crystal, symmetry, system, expt., theory, remark, result
K2TiSnCl8, P2/m, -, -, r2SCAN+rVV10, -, mean K Bader volume 21.4 Å^3; mean Ti Bader volume 8.4 Å^3; mean Sn Bader volume 22.5 Å^3; mean Cl Bader volume 33.1 Å^3
Hf6PdSn, Pm-3, -, -, DFT-r2SCAN, "metallic, and in good metals electrons carry most of the heat", Pugh's ductility index (B/G) 2.28; longitudinal speed of sound 3.79 km s⁻¹; sound velocity vT (shear mode) 1.99 km s⁻¹; average acoustic velocity 2.23 km s⁻¹; Debye temperature (ΘD) 242 K; minimum lattice thermal conductivity 0.57 W/(m·K)
Rb3Pb2Br5Cl2, I4/mmm, -, -, r2SCAN+rVV10 shifted to the HSE06 gap, -, calculated absorption threshold measured from the band-gap energy 0.00 eV; absorption threshold for vertical transitions at α = 10 μm⁻¹ 3.22 eV; direct-transition absorption coefficient α(589 nm) 0.00 per μm; photovoltaic efficiency limit of a 0.5 μm film from direct optical transitions 9.9 %
Li10Mg4O9, P42/nmc, -, -, DFT-r2SCAN, -, volumetric mass density 2.37 g/cm3; formation energy ΔEcp relative to the most competing phases 44 meV/atom; cohesive energy (E_coh) 4.38 eV atom⁻¹
CaLaPtGe2, C2/m, -, -, DFT-r2SCAN, -, ρλ product along the least favorable axis 66.8 ×10⁻¹⁶ Ω m²
NbCuZnGa, Pmmm, -, -, DFT-r2SCAN, -, imaginary part of the interband dielectric function at 3 eV 15; imaginary part of the interband dielectric function at 5 eV 12
CrRh5, P4/mmm, -, -, TASK, -, calculated band gap Eg 0.00 eV
BaCaPb, Pnma, -, -, DFT-r2SCAN, -, Ca quadrupolar coupling magnitude 0.393 MHz; highest nuclear quadrupole resonance frequency of calcium 0.082 MHz; electric field gradient (EFG) Vzz at lead nuclei 6.88 ×10²¹ V/m²; Pb quadrupolar asymmetry parameter ηQ 0.33
RhTi3Te6, R-3, -, -, DFT-r2SCAN, -, net magnetic moment μ 0.00 μB/atom
La15YGa16O48, R32, -, -, DFT-HSE06, -, net magnetic moment μ 0.00 μB/atom
MgHgCd, I4mm, -, -, r2SCAN+rVV10, -, intraband plasma frequency for a-axis polarisation 7.70 eV; ωp (E ∥ b) 7.70 eV; plasma frequency for light polarized along c 4.81 eV; free-carrier plasma frequency along the direction where it is highest 7.70 eV
Ba4CaTa3O12, Im-3m, -, -, DFT-r2SCAN, -, electric field gradient (EFG) Vzz at barium nuclei 0.88 ×10²¹ V/m²; Ba quadrupolar asymmetry parameter ηQ 0.00; Ba quadrupolar coupling magnitude 5.03 MHz; highest nuclear quadrupole resonance frequency of barium 2.51 MHz; electric field gradient (EFG) Vzz at calcium nuclei 0.00 ×10²¹ V/m²; electric field gradient (EFG) Vzz at tantalum nuclei -57.4 ×10²¹ V/m²
CaZnGa3, I-4m2, -, -, DFT-r2SCAN, -, V/N 19.1 Å³ per atom
In2SnO5, Cmcm, -, -, r2SCAN + spin-orbit coupling, -, spin-orbit-induced spin splitting in the valence band 0.00 meV; valence-band linear Rashba/Dresselhaus spin-splitting coefficient 0.00 eV Å; conduction-band spin splitting 0.00 meV; SOC-induced spin-splitting parameter α (conduction band) 0.00 eV Å
sodium ozonide (NaO3), P21, at 20 GPa, NaO3 (Imm2) at ambient pressure: volume 13.33 Å³/atom (diffraction), DFT-r2SCAN, doubtful: the cell's symmetry or starting geometry may have kept it from a lower structure, V/N 9.1 Å³ per atom
Cu2F3, Imm2, -, -, r2SCAN+U, -, PDOS(EF) of copper 3d orbitals per eV per atom of Cu 0.91; PDOS(EF) of fluorine 2p orbitals per eV per atom of F 0.11